At the PBE0 level, the Ge-N pair (Ge(Y)–N(O)) in cubic Y2O3 (remark: Ge_Y–N_O(+5) may not be converged) shows a pair binding energy for (Ge(Y)-N(O))^{5+} from Ge(Y)^{+} + N(O)^{4+} (energy cost of separating the pair) of 0.19 eV.
At the HSE level, ordered Sn0.5Si2.5C (Pmm2) ([010], [100] shear strain component = +3.6%) shows a near-Fermi-level density of states (DOS, window half-width ≈ 0.2 eV) of 0.203 states/eV per atom.
According to r2SCAN+rVV10, cesium thallium antimonide (Cs2TlSb) (Imm2) has a m_e*[100] of 0.50 m₀, an electron effective mass m_e* along the c direction of 1.2 m₀ and a m_e*[010] of 2.4 m₀.
According to HSE06 + spin-orbit coupling, hole carriers in barium palladium telluride (BaPdTe) (I41md) has a (S²σ/τ)_max at T = 600 K of 48 ×10¹⁰ W/(m K² s) and a (S²σ/τ)_max at T = 900 K of 71 ×10¹⁰ W/(m K² s).
According to r2SCAN+rVV10 with HSE06 band edges, R-3m Sb2Te3(0001) on R3m KBrO3(11-20) has a valence band offset E_v(film) − E_v(substrate) of 2.41 eV and a conduction band offset E_c(film) − E_c(substrate) of -2.17 eV.
According to GGA-PBEsol, Ag2CO3 (P21/m) (-1.5% uniaxial strain along [100]) has a mean atomic volume of 12.2 A^3/atom. In experiments on unstrained Ag2CO3 (P21/m), the volume is 12.57 Å³/atom (diffraction).
At the r²SCAN level, LaScIr4 intermetallic (F-43m) shows an abs. cross section per particle volume (small sphere in water, 400–700 nm) of 11 μm²/μm³ and an abs. cross section per particle volume (small sphere in water, 700–1350 nm) of 2.7 μm²/μm³.
At the r²SCAN level, zinc aluminum chromium sulfide (Zn2AlCr3S8) (R-3m) (at T = 600 K) shows a cubic anharmonic force as a percentage of the harmonic force at classical thermal displacements of 22, a percentage contribution of four-phonon processes to the scattering of heat-carrying phonons of 9 and a tunnelling contribution as a percentage of thermal conductivity of 4.